MnCu4Al5 [P4/mmm, No. 123], (100) biaxial strain, ε = -1.5%
functional: PBEsol+DMFT
Sommerfeld coefficient γ: 29.01 mJ/(mol K²)

TiO2 [Pbcn]
functional: r²SCAN, harmonic
r2SCAN first phonon gap ω_top/ω_bottom (no gap = 1): 1.08
zero-point energy (r2SCAN): 71.4 meV/atom
r2SCAN vibrational entropy at 298 K: 50.1 J/(mol K)
measured: TiO2 (rutile, P42/mnm): standard entropy 12.01 cal/(mol K) (298 K)

BaCaGe [P4/nmm, No. 129]
functional: r²SCAN
vibrational entropy S_vib at T = 50 K: 23.7 J/(mol K)
vibrational entropy S_vib at T = 100 K: 57.0 J/(mol K)
vibrational entropy S_vib at T = 200 K: 102.0 J/(mol K)
vibrational entropy S_vib at T = 298 K: 130.5 J/(mol K)
vibrational entropy S_vib at T = 600 K: 182.1 J/(mol K)
vibrational entropy S_vib at T = 1000 K: 219.9 J/(mol K)

Ti4Ni3 [P6/mmm, No. 191]
functional: PBEsol+DMFT
Sommerfeld coefficient γ: 18.641 mJ/(mol K²)

PdTeI (001) [P4_2/mmc, No. 131], film thickness 5.6 Å
functional: PBEsol+DMFT
Sommerfeld coefficient γ: 5.391 mJ/(mol K²)

Rb2LiCrS4 [Fddd]
functional: r²SCAN+rVV10
energy above hull (E_hull): 89 meV/atom
E_coh per atom: 3.54 eV per atom
density of states at the Fermi level: 0.49 per eV per atom
bare Sommerfeld coefficient: 9.28 mJ/(mol K²)
ρ_calc: 2.82 g/cm³

MoAu4 [C2/m], -1% biaxial strain in the (010) plane
functional: PBEsol+DMFT
Sommerfeld coefficient γ: 28.330 mJ/(mol K²)

V2CGe MAX phase, at 9 GPa
functional: PBEsol+DMFT
Sommerfeld coefficient γ: 7.368 mJ/(mol K²)
measured: V2CGe (MAX phase, P63/mmc) at ambient pressure: Sommerfeld coefficient 19 mJ/(mol K²) (low-temperature heat capacity)

Ni2TaGa [Fm-3m]
functional: r²SCAN
constant-volume heat capacity at 50 K: 32.8 J/(mol K)
constant-volume heat capacity at 100 K: 68.8 J/(mol K)
constant-volume heat capacity at 200 K: 90.0 J/(mol K)
constant-volume heat capacity at 298 K: 95.2 J/(mol K)
constant-volume heat capacity at 600 K: 98.8 J/(mol K)
constant-volume heat capacity at 1000 K: 99.2 J/(mol K)

ordered Hf0.5Zr0.5Rh2 [F-43m, No. 216]
functional: PBEsol+DMFT
Sommerfeld coefficient γ: 8.781 mJ/(mol K²)

IrCo3Ni [Imm2, No. 44], (010) biaxial strain, ε = +1%
functional: PBEsol+DMFT
Sommerfeld coefficient γ: 55.55 mJ/(mol K²)

SnGeTe3 [P-31m, No. 162]
functional: r²SCAN+rVV10
vibrational entropy S_vib at T = 50 K: 46.5 J/(mol K)
vibrational entropy S_vib at T = 100 K: 105.0 J/(mol K)
vibrational entropy S_vib at T = 200 K: 181.0 J/(mol K)
vibrational entropy S_vib at T = 298 K: 228.5 J/(mol K)
vibrational entropy S_vib at T = 600 K: 314.0 J/(mol K)
vibrational entropy S_vib at T = 1000 K: 377.5 J/(mol K)

RuWO5 [Pmma, No. 51]
functional: PBEsol+DMFT
Sommerfeld coefficient γ: 6.461 mJ/(mol K²)

Zr2Ni2Si3 [Cmcm]
functional: r²SCAN
energy above hull (E_hull): 48 meV/atom
E_coh per atom: 5.79 eV per atom
density of states at the Fermi level: 0.36 per eV per atom
bare Sommerfeld coefficient: 5.88 mJ/(mol K²)
ρ_calc: 6.22 g/cm³

dicobalt silicide (Co2Si) [Fm-3m, No. 225], (001) biaxial strain, ε = -2%
functional: PBEsol+DMFT
Sommerfeld coefficient γ: 15.183 mJ/(mol K²)

InAl2P2Sb [Imm2, No. 44]
functional: r²SCAN
softest optical mode frequency at q = 0 (negative if unstable): 68.36 1/cm
mean coefficient of linear thermal expansion at T = 300 K: 4.346 ppm/°C
average Grüneisen parameter at 300 K: 0.619
isobaric heat capacity at 300 K: 132.30 J/(mol K)
S_298.15: 168.48 J/(mol K)

zinc tin arsenide (ZnSnAs2) [P-4m2, No. 115]
functional: r²SCAN+rVV10
vibrational entropy S_vib at T = 50 K: 21.2 J/(mol K)
vibrational entropy S_vib at T = 100 K: 54.8 J/(mol K)
vibrational entropy S_vib at T = 200 K: 108.8 J/(mol K)
vibrational entropy S_vib at T = 298 K: 145.2 J/(mol K)
vibrational entropy S_vib at T = 600 K: 212.8 J/(mol K)
vibrational entropy S_vib at T = 1000 K: 263.2 J/(mol K)
measured: ZnSnAs2 (I-42d): standard entropy 163.7 J/(mol K)

NiAu2As2 [P2/m, No. 10]
functional: PET-MAD, harmonic, on a structure that the potential relaxed and DFT didn't
ω_upper/ω_lower of the lowest phonon gap (MLIP, 1 if none): 1
zero-point vibrational energy (ZPVE) from a machine-learning interatomic potential: 28.1 meV/atom
vibrational entropy at 298 K from a machine-learning potential: 190.0 J/(mol K)

Y6IrS5 [C2/m]
functional: r²SCAN, harmonic
r2SCAN first phonon gap ω_top/ω_bottom (no gap = 1): 1.22
zero-point energy (r2SCAN): 33.2 meV/atom
r2SCAN vibrational entropy at 298 K: 382 J/(mol K)

GeAsSe [Pnna, No. 52]
functional: r²SCAN+rVV10
vibrational entropy S_vib at T = 50 K: 16.5 J/(mol K)
vibrational entropy S_vib at T = 100 K: 41.1 J/(mol K)
vibrational entropy S_vib at T = 200 K: 80.4 J/(mol K)
vibrational entropy S_vib at T = 298 K: 107.4 J/(mol K)
vibrational entropy S_vib at T = 600 K: 158.1 J/(mol K)
vibrational entropy S_vib at T = 1000 K: 195.9 J/(mol K)

PdS [P42/mmc]
functional: PET-OMAD-S (machine-learned potential)
mean coefficient of linear thermal expansion at T = 300 K: 9.158 ppm/°C
average Grüneisen parameter at 300 K: 1.266
isobaric heat capacity at 300 K: 44.40 J/(mol K)
S_298.15: 57.00 J/(mol K)
measured: PdS (P42/m): heat capacity 43.64 J/(mol K) (298.15 K, adiabatic), standard entropy 51.98 J/(mol K) (298.15 K, integrated heat capacity from adiabatic and relaxation calorimetry)

Hf8NiCo3 [P4/mmm, No. 123], (001) biaxial strain, ε = +0.75%
functional: PBEsol+DMFT
Sommerfeld coefficient γ: 47.92 mJ/(mol K²)

BaCaPb [Pnma, No. 62]
functional: r²SCAN
constant-volume heat capacity at 50 K: 45.3 J/(mol K)
constant-volume heat capacity at 100 K: 63.6 J/(mol K)
constant-volume heat capacity at 200 K: 71.7 J/(mol K)
constant-volume heat capacity at 298 K: 73.5 J/(mol K)
constant-volume heat capacity at 600 K: 74.4 J/(mol K)
constant-volume heat capacity at 1000 K: 74.7 J/(mol K)

Ca2PdGa6 [C2/m, No. 12]
functional: r²SCAN
energy above hull (E_hull): 67 meV/atom
E_coh per atom: 3.32 eV per atom
density of states at the Fermi level: 0.32 per eV per atom
bare Sommerfeld coefficient: 6.66 mJ/(mol K²)
ρ_calc: 5.84 g/cm³

Y4RuTe3 [Cmmm, No. 65]
functional: r²SCAN+rVV10
energy above hull (E_hull): 75 meV/atom
E_coh per atom: 5.18 eV per atom
density of states at the Fermi level: 0.62 per eV per atom
bare Sommerfeld coefficient: 11.60 mJ/(mol K²)
ρ_calc: 6.18 g/cm³
formation energy with SOC: -1.221 eV per atom

non-crystalline SiBaON (35.3 at.% Si, 5.3 at.% Ba, 26.8 at.% O and 32.7 at.% N)
functional: r²SCAN+rVV10
remark: a learned potential made the glass
vibrational entropy at 300 K: 1.64 k_B per atom
zero-point energy (ZPE): 102 meV/atom

non-crystalline IGZO (Ga:In:Zn = 68:25:7)
functional: r²SCAN+rVV10
remark: a learned potential made the glass
vibrational entropy at 300 K: 2.45 k_B per atom
zero-point energy (ZPE): 67.8 meV/atom

3R-zirconium dichloride (ZrCl2)
functional: r²SCAN+rVV10
vibrational entropy S_vib at T = 50 K: 4.8 J/(mol K)
vibrational entropy S_vib at T = 100 K: 20.7 J/(mol K)
vibrational entropy S_vib at T = 200 K: 54.9 J/(mol K)
vibrational entropy S_vib at T = 298 K: 80.7 J/(mol K)
vibrational entropy S_vib at T = 600 K: 130.2 J/(mol K)
vibrational entropy S_vib at T = 1000 K: 168.0 J/(mol K)
measured: standard entropy 110 J/(mol K) (trigonal, 298 K)

YPtAu [I4mm, No. 107]
functional: r²SCAN
energy above hull (E_hull): 76 meV/atom
E_coh per atom: 5.40 eV per atom
density of states at the Fermi level: 0.40 per eV per atom
bare Sommerfeld coefficient: 2.85 mJ/(mol K²)
ρ_calc: 13.25 g/cm³
formation energy with SOC: -0.958 eV per atom

Y8Sb3PTe4 [R-3m]
functional: r²SCAN+rVV10
energy above hull (E_hull): 20 meV/atom
E_coh per atom: 5.13 eV per atom
density of states at the Fermi level: 0.44 per eV per atom
bare Sommerfeld coefficient: 16.5 mJ/(mol K²)
ρ_calc: 5.90 g/cm³
formation energy with SOC: -1.581 eV per atom

non-crystalline Ge-Se-Te (36 at.% Se and 28 at.% Te, balance Ge)
functional: r²SCAN+rVV10
remark: a learned potential made the glass
vibrational entropy at 300 K: 5.11 k_B per atom
zero-point energy (ZPE): 25.0 meV/atom

CdRhNiPb [F-43m, No. 216]
functional: PBEsol+DMFT
Sommerfeld coefficient γ: 8.860 mJ/(mol K²)